Calculated properties

Within r²SCAN+rVV10 with HSE06 band edges, AlN(10$\bar{1}$0) (P6$_{3}$mc) with a Mo$_{2}$C(010) (Pbcn) overlayer (remark: this method failed a lab check: a barrier's change between two metals on one substrate) is found to have an electron barrier of 2.45 eV and a hole barrier of 3.19 eV. Within HSE06+D3(BJ), GaAlO3 in R3m (at 0.5 GPa) is found to have a calculated smallest direct gap of 3.656 eV. Experimentally, GaAlO3 (alloy, R-3c) has a band gap of 6.45 eV (film, XPS energy-loss onset). Within mTASK, SiI$_{3}$At in Pmn2$_{1}$ (P = 4 GPa) is found to have a calculated smallest direct gap of 2.745 eV. Within DFT (LDA), GaAlB2N4 in Pm is found to have an electron effective mass of 0.81 m_e. Within GW (G0W0@r²SCAN), a sheet of PbFBr (on the lattice of PbFI) is found to have a calculated band gap of 5.06 eV. AlTa$_{2}$C MAX phase in P6$_{3}$/mmc was studied in MS2, where its formation energy equals -0.52 eV/atom. Within DFT (r2SCAN), Sc3Ru3As2P in P-62m is found to have a wavelength (dip in reflectance) of 560 nm and a reflectance (dip in reflectance) of 45 %. wurtzite-derived zinc antimony nitride was studied in DFT (r2SCAN), where its bulk modulus equals 148 GPa. Within hybrid DFT (HSE06), the (101) face of LiRbO in Pnma (terminated by 2 Rb, with O beneath, from the bulk band edges) is found to have a surface ionization energy of 3.19 eV. PtIrNiTa in I$\bar{4}$m2 was studied in DFT (r2SCAN), where its states at the Fermi level per eV per atom of its element (Ta 5d) equals 0.46, its states at the Fermi level per eV per atom of its element (Ni 3d) equals 0.95, its states at the Fermi level per eV per atom of its element (Ir 5d) equals 0.54 and its states at the Fermi level per eV per atom of its element (Pt 5d) equals 0.29. Co3IrNi in Cm was studied in hybrid DFT (HSE06), where its formation energy equals -0.14 eV/atom. CaGe in Cmcm was studied in WC (remark: doubtful), where its mean Fermi velocity equals 3.765 10⁵ m/s. Sc$_{2}$PbSr$_{3}$As$_{2}$O$_{12}$ in Pn$\bar{3}$m was studied in DFT (r2SCAN), where its formation energy equals -2.65 eV/atom. PdCa$_{4}$Ge in C2/c was studied in DFT (r2SCAN), where its unscreened plasma energy of free electrons equals 2.28 eV, its least unscreened plasma energy over polarisations equals 1.83 eV, its lowest plasmon equals 10.53 eV, its plasmonic quality −ε1/ε2 at 633 nm equals 0.23, its sunlight absorbed by an opaque piece equals 48 % and its daylight through a 10 nm film equals 38 %. Within hybrid DFT (HSE06), a $\mathrm{Se_{i}}$ center in Cd$_{5}$SeS$_{4}$ in R3m is found to have a transition level above valence band (+2/+1) of 0.11 eV, a transition level below conduction band (+2/+1) of 1.60 eV, a transition level above valence band (+1/0) of 0.33 eV and a transition level below conduction band (+1/0) of 1.38 eV. Within DFT (r2SCAN), a-B$_{10}$Co$_{59}$Fe$_{31}$ (remark: a learned potential made the glass) is found to have a harmonic heat capacity (100 K) of 0.231 J/(g K), a harmonic heat capacity (150 K) of 0.320 J/(g K), a harmonic heat capacity (200 K) of 0.370 J/(g K), a harmonic heat capacity (250 K) of 0.399 J/(g K), a harmonic heat capacity (300 K) of 0.418 J/(g K) and a harmonic heat capacity (400 K) of 0.439 J/(g K).